First-principles data

| Crystal | Space group | Functional | Result | lab value |
|---|---|---|---|---|
| Se5S | C2/c | HSE06 | calculated minimum direct energy gap 1.65 eV | - |
| Ba3Co2O7 | Ccce | HSE06 | calculated minimum direct energy gap 1.44 eV | - |
| orthorhombic KBeScS₃ | #63 | HSE06 | calculated minimum direct energy gap 3.17 eV; calculated SOC-corrected band gap 3.08 eV | - |
| alpha-ZnP2 | P43212 | HSE06 | calculated minimum direct energy gap 2.27 eV; calculated SOC-corrected band gap 2.15 eV | smallest direct gap 2.46 eV (optical spectra), band gap 2.18 eV (single crystal, 293 K) |